Calculated properties

r2SCAN meta-GGA run on AgO₆SbSr₂ (P2₁/c, monoclinic) finished: E_f = -1.94 eV per atom
EAM (force field) run on Ta4Au (I4/m), -1% biaxial strain in the (110) plane finished: lowest zone-center optical phonon frequency (negative if imaginary) = 89.02 cm^-1
r²SCAN, harmonic run on K2BeGeS4 (C2) finished: min ω_opt(Γ) (r2SCAN, < 0 if imaginary) = 4 cm^-1, frequency of the top phonon branch at Γ at the r2SCAN level, ignoring LO-TO splitting = 537 cm^-1, lowest cell-doubling phonon frequency (r2SCAN, negative if imaginary) = 27 cm^-1, wavenumber of the largest imaginary mode at the r²SCAN level (written as negative, 0 if absent) = 0 cm^-1, maximum phonon wavenumber at the r2SCAN level = 576 cm^-1, average phonon frequency ⟨ω⟩ calculated with r2SCAN = 218 cm^-1
r2SCAN meta-GGA run on ScTi4Fe5 (P4/mmm) finished: ε2 at 0.5 eV excluding the intraband (Drude) term = 9.2, ε2 at 0.75 eV excluding the intraband (Drude) term = 4.4, ε2 at 1 eV excluding the intraband (Drude) term = 11, ε2 at 1.25 eV excluding the intraband (Drude) term = 19, ε2 at 1.5 eV excluding the intraband (Drude) term = 23, ε2 at 2 eV excluding the intraband (Drude) term = 34
r2SCAN meta-GGA run on PSn₂ (Cmcm, orthorhombic) finished: ε2 at 3 eV excluding the intraband (Drude) term = 13, ε2 at 5 eV excluding the intraband (Drude) term = 4.6
r2SCAN meta-GGA run on IrZn₃Zr₄ (Pmmm, orthorhombic) finished: energy width ΔE of the hyperbolic window = 0.00 eV, avg. Im ε_inter for λ from 800 to 2500 nm = 37
r²SCAN+U run on AgCl₆PbPu (P4₂nm, tetragonal) finished: net spin moment = 0.56 Bohr magnetons per atom
r2SCAN meta-GGA run on InVO4 (Pnc2), at 300 K finished: wavenumber below which modes carry 50% of the heat in a polycrystal with 100 nm grains = 90 cm^-1, wavenumber below which modes carry 90% of the heat in a polycrystal with 100 nm grains = 302 cm^-1
HSE06 hybrid DFT run on Na3GeTaSi3O12 (Ia-3) finished: net spin moment = 0.00 Bohr magnetons per atom
r²SCAN + SOC run on FPSrZn (P4/nmm, tetragonal), p-type conduction (remark: The undoped crystal's own electrons and holes change the coefficient by 10 μV/K or more up to 10¹⁸ per cm³ at 900 K, and the second set's often at heavier doping and lower temperature too. Those values hang on the gap, and on giving electrons and holes the same relaxation time. r2SCAN usually makes a gap too narrow. HSE06 gives these bands a gap of 1.69 eV) finished: thermoelectric power (TEP) at 300 K with doping of 1e+18 per cubic centimetre = 627 μV K⁻¹, thermoelectric power (TEP) at 300 K with doping of 1e+19 per cubic centimetre = 429 μV K⁻¹, thermoelectric power (TEP) at 300 K with doping of 1e+20 per cubic centimetre = 233 μV K⁻¹, thermoelectric power (TEP) at 300 K with doping of 1e+21 per cubic centimetre = 55 μV K⁻¹
G0W0+BSE run on CaO₃Te (P2₁/c, monoclinic) finished: lowest direct exciton binding energy = 0.715 eV, lowest dipole-allowed exciton energy = 4.444 eV, refractive index n at 589 nm with electron-hole interaction = 2.128
r²SCAN+rVV10 run on Ba₂GeK₄Sb₄ (Cc, monoclinic) finished: nearest-neighbour bond length d(Ge–Sb) = 2.68 Å, nearest-neighbour bond length d(K–Sb) = 3.41 Å, nearest-neighbour bond length d(Ba–Sb) = 3.52 Å
r2SCAN meta-GGA run on C₂HfN₄ (Pbcn, orthorhombic) finished: conduction-band effective mass along a = 0.61 m₀, effective mass of electrons along the crystallographic b axis = 1.8 m₀, electron m* (∥ c) = 2.5 m₀
r2SCAN meta-GGA run on K4Mo2O6S2·3H2O (C2/c) finished: effective mass of electrons along the crystallographic b axis = 3.2 m₀, conduction-band effective mass along a = 5.5 m₀
r²SCAN+rVV10 shifted to the HSE06 gap run on CsI₄Rb₃ (Pm-3m, cubic) finished: n(0) = 1.70, ε∞ = 2.88, refractive index at a wavelength of 589 nm = 1.73, V-number = 27, direct absorption onset at α = 1 μm⁻¹ = 4.89 eV, calculated onset energy in excess of the band gap Eg = 0.02 eV
HSE06 hybrid DFT run on CdGaNi (Amm2, orthorhombic) finished: average volume per atom = 17.1 A^3/atom
r2SCAN meta-GGA run on X1-La₂O₅Si finished: single-particle level of the hole polaron measured from the VBM = 1.66 eV, self-trapping energy EST of a hole = 0.655 eV
r²SCAN+rVV10 run on H₆Na₂O₆Zr (P-3, trigonal) finished: E_above_hull = 11 meV atom⁻¹, cohesive energy per atom = 4.41 eV per atom, D_calc = 2.82 g/cm3
r²SCAN+rVV10 run on Pt₃Rb₂Te₄ (Fmmm, orthorhombic) finished: energy separation between the two highest valence bands = 0.42 eV
r²SCANh run on L10 HgPt finished: average volume per atom = 17.5 A^3/atom [experiment: volume = 16.88 Å³/atom (diffraction)]
r2SCAN meta-GGA run on TiMnIrGa (I-4m2) finished: E_above_hull = 28 meV atom⁻¹, cohesive energy per atom = 5.10 eV per atom, D_calc = 10.5 g/cm3, formation energy with SOC = -0.624 eV per atom
r2SCAN meta-GGA run on rock salt MgO, complex of interstitial hydrogen and a nitrogen dopant on an oxygen site (remark: N_O–H_i(+4) may not be converged) finished: (4+/+) thermodynamic transition level above the valence band edge = -0.95 eV
r2SCAN meta-GGA run on PdY₂Zn (P2₁/m, monoclinic) finished: ⟨V_Bader⟩(Y) = 17.4 Å³, ⟨V_Bader⟩(Pd) = 30.6 Å³, ⟨V_Bader⟩(Zn) = 25.9 Å³
SCAN+rVV10 run on HfPt2Ga (P63/mmc), -0.75% biaxial strain in the (11-20) plane finished: DOS within ~0.2 eV of EF = 0.364 states/eV per atom, E_strained − E_unstrained = 1.998 meV atom⁻¹, mean in-plane stress σ∥ (positive = tensile) = -2.704 GPa